Simulation summary

Compound; Symmetry; System; Theory; Average volume per atom [Å³/atom]; experiment
chalcopyrite AlAgSe2; -; -; DFT-r2SCAN; 25; volume 23.83 Å³/atom (diffraction)
GeTa2O6; Cc; -; DFT-r2SCAN; 13; -
AlSnGaNi2; P2/c; m/n superlattice, m = 2, n = 2; DFT-r2SCAN; 15; -
Pt5Co3; P4/mmm; -; DFT-r2SCAN; 14; -
AlRh; R-3m; -; DFT (LDA); 13; -
Ba2Nb2O7; C2/m; -1.5% uniaxial strain along [010]; DFT (LDA); 19; -
beta-PbCsBr3; -; -1% strain applied along the [100] axis; DFT-HSE06; 41; unstrained PbCsBr3 (Pnma): volume 39.66 Å³/atom (293 K, diffraction)
InAlFe3Si3; P-1; -; MACE-MPA-0 (machine-learned potential); 13; -
Al4CuNi; P-3m1; -; DFT-r2SCAN; 14; -
ThBi; P63/mmc; -; SOGGA11; 34; -
VSc5N6; C2/m; -; DFT-r2SCAN; 11; -
AlInSbAs; Pmm2; -; PET-OMat-S (machine-learned potential); 30; -